r²SCAN run on Li2NbVOs2Ge2 (#115) finished: ΔE(VB1–VB2) = 0.09 eV
r²SCAN run on Li2PtSi3 (#194) finished: volume = 14.4 Å³ per atom
r²SCAN run on Th2CoNi (#11) finished: density of states at the Fermi level = 0.63 per eV per atom
HSE run on AgCrF7 (#62), (001) facet, top layer 2 F (out of CrF2), then F, Cr (out of CrF2), F, 2 F, F, Ag, Ag, F, 2 F, F, CrF2, F, F and CrF2, from the bulk band edges finished: surface EA = 8.07 eV
r²SCAN run on Rh6BSb2 (#12) finished: small-sphere absorption in water over the 400–700 nm range = 12 μm²/μm³, small-sphere absorption in water over the 700–1350 nm range = 2.1 μm²/μm³
HSE run on monoclinic zirconium dioxide, carbon–yttrium complex (C_O–Y_Zr) finished: ε(3+/2+) − E_v = 3.01 eV, E_c − ε(3+/2+) = 2.20 eV, ε(2+/0) − E_v = 3.17 eV, E_c − ε(2+/0) = 2.03 eV, ε(0/-) − E_v = 3.32 eV, E_c − ε(0/-) = 1.89 eV
r²SCAN+rVV10 run on Ba3Ce2ThAs6 (C2/m) finished: average Bader volume of Ba = 28.5 Å³, average Bader volume of Ce = 21.2 Å³, average Bader volume of Th = 23.9 Å³, average Bader volume of As = 36.8 Å³
r²SCAN run on Ru6Pt (C2/m), (100) surface, 4.4 Å film finished: N(E) within ~0.2 eV of E_F = 1.512 states/eV per atom
r²SCAN+U+rVV10 run on RbLiMoCl6 (#5) finished: hole eff. mass (20° from [10−1]) = 4.1 m_0, hole eff. mass (14° from [101]) = 5.9 m_0, hole effective mass along [010] = 6.0 m_0
r²SCAN run on Mn3CoRu2As3 (#38), ruthenium-99 Mössbauer spectra finished: Ru isomer shift relative to Ru metal = -0.56 mm/s, quadrupole coupling eQV_zz at the Ru site = 0.07 mm/s, main component V_zz of the EFG tensor at Ru = 0.91 ×10²¹ V/m², quadrupole asymmetry parameter for ruthenium = 0.12
r²SCAN run on Sr2Rh4BiSb3 (#115) finished: Rh 4d orbital occupancy per atom = 8.6, E_F-referenced center of mass of the occupied Rh 4d partial DOS = -2.46 eV, Bi 6s orbital occupancy per atom = 1.7, E_F-referenced center of mass of the occupied Bi 6s partial DOS = -11.54 eV, Bi 6p orbital occupancy per atom = 3.4, E_F-referenced center of mass of the occupied Bi 6p partial DOS = -3.61 eV
r²SCAN run on TbEr(PO4)2 (#119) finished: in-plane (ab) electron effective mass = 1.5 m_0, m_e*[001] = 2.0 m_0
r²SCAN run on MgMoN2 (#194), T = 300 K finished: median v_g (heat carriers, lowest-κ direction) = 3.9 km s⁻¹, median phonon lifetime (heat-carrying modes, minimum-κ direction) = 26 ps
G0W0 from r²SCAN (with r²SCAN's spin-orbit coupling added) run on ZnIn2SnP4 (I-4) finished: computed minimum direct band gap (G0W0+SOC) = 1.50 eV, computed ΔE_g (direct minus fundamental, SOC-corrected G0W0) = 0.00 eV
HSE run on Ga3AlN4 (#8), gallium vacancy, Wyckoff site 2a, x = 0.25, y = 0, z = 0.58 finished: ε(0/-) − E_v = 1.58 eV, E_c − ε(0/-) = 2.15 eV, ε(-/2-) − E_v = 2.05 eV, E_c − ε(-/2-) = 1.68 eV, ε(2-/3-) − E_v = 2.58 eV, E_c − ε(2-/3-) = 1.15 eV
r²SCAN run on AgMnO2 (C2/m), (100) surface, 10.7 Å film (remark: not the ground state) finished: computed E_g = 0.71 eV; vs experimental value: bulk AgMnO2 (C2/m): band gap 1.43 eV (powder, indirect optical transition)
r²SCAN+rVV10 run on amorphous Ta52Ba19Ti17Zr12 oxide (remark: a learned potential made the glass) finished: harmonic lattice specific heat C_V at 500 K = 0.394 J/(g K), harmonic lattice specific heat C_V at 600 K = 0.408 J/(g K)
HSE run on BaRuRhP2 (#119), (100) facet, 4.0-Å-thick slab finished: work function φ = 4.28 eV
r²SCAN run on BeCu2GeS4 (#39) finished: median photon energy hν for optical transitions = 5.299 eV, energy per atom referenced to the I-4 atomic arrangement = 14.58 meV per atom
r²SCAN run on MgRh2 (#194) finished: density of states at the Fermi level = 0.65 per eV per atom
GGA-PBEsol run on TiNb3C3 (#160), (11-20) facet, 4.6-Å-thick slab finished: N(E) within ~0.2 eV of E_F = 0.755 states/eV per atom
r²SCAN run on TaZnGaAl (#119) finished: bare conduction-electron plasma energy E_p = 4.66 eV, lowest-energy plasmon = 17.01 eV, fraction of incident sunlight absorbed by an opaque specimen = 52 %, visible light transmission (VLT) through a 10 nm film = 31 %, spectral width of the hyperbolic regime = 0.00 eV, average interband ε₂ between 800 and 2500 nm = 15
HSE06 + SOC run on Ga2Te3 (digallium tritelluride) (#9), free holes finished: Seebeck coefficient (1e+18 cm⁻³ doping, 600 K) = 498 μV/K, Seebeck coefficient (1e+19 cm⁻³ doping, 600 K) = 305 μV/K, Seebeck coefficient (1e+20 cm⁻³ doping, 600 K) = 148 μV/K, Seebeck coefficient (1e+21 cm⁻³ doping, 600 K) = 59 μV/K
GGA-PBEsol run on Fr2NaFeCl6 (#225), neutral oxygen in an interstitial position, periodic cell with 30 atoms finished: computed ε(lowest unoccupied) − ε(highest occupied) = 0.126 eV
r²SCAN+rVV10 run on Na2LiAlSb2 (#72) finished: ΔH_f = -0.58 eV/atom
r²SCAN+U, Reuss's bound at 300 K run on CrGeO4 (#12) finished: K_R (300 K, r2SCAN+U) = 220.7 GPa
r²SCAN run on La2CoNiGe4 (#38) finished: stiffness coefficient c11 = 178 GPa, stiffness coefficient c12 = 56.0 GPa, stiffness coefficient c13 = 71.4 GPa, stiffness coefficient c22 = 152 GPa, stiffness coefficient c23 = 62.1 GPa, stiffness coefficient c33 = 166 GPa
DFT-LDA run on LiCd3 (#221) finished: net spin moment = 0.00 μ_B/atom
DD-PBE0 run on Sr3VN3 (Cmcm), on the lattice of Sr3NbN3 finished: computed E_g = 1.57 eV
r²SCAN+rVV10 run on ZrTe3 (Cmcm) finished: density of states at the Fermi energy including spin-orbit interaction = 0.29 per eV per atom
HISS run on ZnRh2In (#225) (remark: without LO-TO splitting) finished: ω_max(Γ) = 212 cm⁻¹
r²SCAN+rVV10 run on K3TaS4 (#62) finished: u_rms(K) along a at 298 K = 0.156 Å, rms displacement of K along the b axis at 298 K = 0.197 Å, root-mean-square displacement of potassium along the c axis at 298 K = 0.163 Å, u_rms(Ta) along a at 298 K = 0.111 Å, rms displacement of Ta along the b axis at 298 K = 0.133 Å, root-mean-square displacement of tantalum along the c axis at 298 K = 0.114 Å